formula & space group & case & expt. & functional & remark & result \\
\hline
Hg$_{2}$AgAcF$_{8}$ & I-4m2 & - & - & DFT-r2SCAN & - & ab-plane effective electron mass 0.50 m₀; electron effective mass along the c axis 0.47 m₀ \\
La2MgIn9 & P4/mmm & - & - & DFT-r2SCAN & - & imaginary dielectric function ε$_{2}$ (interband only) at 0.5 eV 103; imaginary dielectric function ε$_{2}$ (interband only) at 0.75 eV 86; imaginary dielectric function ε$_{2}$ (interband only) at 1 eV 67; imaginary dielectric function ε$_{2}$ (interband only) at 1.25 eV 64; imaginary dielectric function ε$_{2}$ (interband only) at 1.5 eV 47; imaginary dielectric function ε$_{2}$ (interband only) at 2 eV 22 \\
Ir$_{2}$Rh$_{3}$W & Pmmn & - & - & DFT-r2SCAN & - & imaginary dielectric function ε$_{2}$ (interband only) at 3 eV 25; imaginary dielectric function ε$_{2}$ (interband only) at 5 eV 10 \\
ordered CuInSe$_{0.5}$S$_{1.5}$ & C2 & - & CuInSe0.5S1.5 (alloy, I-42d): band gap = 1.3 eV (film, spray pyrolysis); CuInSe0.5S1.5 (alloy, I-42d): band gap = 1.33 eV (film, 295 K, optical transmission) & DFT-HSE06 & - & calculated lowest direct bandgap 1.09 eV; calculated band gap in the presence of spin-orbit coupling 1.08 eV; calculated lowest direct energy gap with spin–orbit effects 1.08 eV \\
FeSr$_{2}$AsO$_{6}$ & I4/m & spins ferromagnetic & - & PBEsol+SOC & doubtful: the gap is so narrow that the bands may be inverted & average electron effective mass 0.59 m₀ \\
Mo$_{6}$WV & Cmmm & - & - & DFT-r2SCAN & metallic, and in good metals electrons carry most of the heat & K/G 2.21; compressional wave velocity 6.29 km s⁻¹; shear sound velocity 3.34 km s⁻¹; average acoustic velocity 3.74 km s⁻¹; characteristic Debye temperature Θ 447 K; κ$_{min}$ 1.2 W/m-K \\
Cu$_{5}$Si$_{3}$ & Cmcm & - & - & DFT-r2SCAN & - & density ρ 6.56 g cm⁻³; decomposition energy (negative if stable) 154 meV atom⁻¹; cohesive energy (E$_{coh}$) 4.09 eV/atom; density of states at the Fermi energy 0.27 per eV per atom \\
MoZr$_{5}$N$_{6}$ & C2/m & - & - & DFT-r2SCAN & - & shear modulus μ 143 GPa; Young modulus 366 GPa \\
Cu$_{2}$RbBr$_{3}$ & Cmcm & - & - & r2SCAN+rVV10 shifted to the HSE06 gap & - & refractive index extrapolated to infinite wavelength 1.88; high-frequency dielectric constant ε$_{∞}$ 3.55; 589 nm refractive index 1.93; birefringence Δn at long wavelengths 0.008; Δn at 589 nm 0.010; Abbe value 26 \\
Zn$_{9}$CuRu$_{2}$ & P4/mmm & ruthenium-99 Mössbauer spectra & - & DFT-r2SCAN & - & chemical isomer shift of Ru relative to ruthenium metal -0.68 mm/s; quadrupole coupling eQV_zz at the Ru site -0.31 mm/s; V$_{zz}$(Ru) -3.96 ×10²¹ V/m²; quadrupole asymmetry parameter for ruthenium 0.00 \\
CuY$_{2}$O$_{4}$(311) & Cmce & terminated by a half-occupied layer of O over 2 O and O, from the bulk band edges & - & DFT-r2SCAN & - & CBM depth below vacuum 4.8 eV \\
alpha-LiSiON & - & - & - & DFT-r2SCAN & - & vibrational Helmholtz energy A$_{vib}$ at 50 K 99 meV atom⁻¹; vibrational Helmholtz energy A$_{vib}$ at 100 K 98 meV atom⁻¹; vibrational Helmholtz energy A$_{vib}$ at 200 K 95 meV atom⁻¹; vibrational Helmholtz energy A$_{vib}$ at 298 K 86 meV atom⁻¹; vibrational Helmholtz energy A$_{vib}$ at 600 K 29 meV atom⁻¹; vibrational Helmholtz energy A$_{vib}$ at 1000 K -98 meV atom⁻¹ \\
2D heterostructure AlOCl/GaS & - & - & - & HSE06 with r2SCAN's spin-orbit shift & - & calculated band gap E$_{g}$ of GaS 3.30 eV; calculated band gap E$_{g}$ of AlOCl 7.51 eV \\
B$_{5}$PAs$_{3}$Sb & R3m & +2% biaxial strain in the (10-10) plane & - & DFT-r2SCAN & - & elastic strain energy 11.73 meV atom⁻¹; ⟨σ$_{∥}$⟩ (tension positive) 6.468 GPa \\
Zn$_{2}$MgRb$_{2}$Se$_{4}$ & C2/m & Ca$_{Mg}$, 1 in 4 & - & SG4 & doubtful: it includes the strain energy of another functional's geometry & substitution energy -1.5 eV \\
Sc2W2Si2C & C2/m & - & - & DFT-r2SCAN & - & d$_{NN}$(W–C) 1.98 angstrom; distance between nearest silicon atoms 2.37 angstrom; d$_{NN}$(Sc–C) 2.45 angstrom \\
Ag$_{5}$KCl$_{6}$ & C2/m & - & - & DFT-r2SCAN & - & average electron effective mass 0.34 m₀ \\
Ho$_{2}$Na$_{2}$B$_{2}$TeO$_{10}$ & P2$_{1}$/c & - & - & DFT-r2SCAN & 4f levels left out & calculated energy band gap 3.9 eV \\
Ru$_{2}$YGeSi & Fmm2 & - & - & r2SCAN+SOC & - & near-Fermi-level density of states (DOS, window half-width ≈ 0.4 eV) 0.467 states/eV per atom \\
ZnInAlTe2Se2 & P1 & at 300 K & - & r2SCAN+rVV10 & - & force from third-order IFCs as % of that from second-order IFCs at classical thermal displacements 19; percentage contribution of four-phonon processes to the scattering of heat-carrying phonons 8; coherences' conductivity κ$_{C}$ as a percentage of total lattice thermal conductivity 1 \\
RhNiAs & P4/nmm & - & - & DFT-r2SCAN & - & enthalpy of formation -0.3 eV/atom \\
NiAu2 & I4/mmm & - & - & DFT-PBEsol & - & enthalpy of formation 0.1 eV/atom \\
InCuLa$_{2}$S$_{5}$ & Pnma & - & - & DFT-r2SCAN & - & rms displacement of La along the a axis at 298 K 0.089 angstrom; RMS atomic displacement (La, b axis, 298 K) 0.073 angstrom; rms vibrational amplitude of lanthanum in the c direction at 298 K 0.093 angstrom; rms displacement of Cu along the a axis at 298 K 0.155 angstrom; RMS atomic displacement (Cu, b axis, 298 K) 0.127 angstrom; rms vibrational amplitude of copper in the c direction at 298 K 0.107 angstrom \\
Ga$_{6}$NPAs$_{4}$ & Cm & V$_{As}^{0}$ (site 2 of 4), 36-atom cell & - & DFT-r2SCAN & - & calculated largest spacing between adjacent energy levels near the Fermi level 0.290 eV; calculated energy gap between occupied and unoccupied states 0.000 eV \\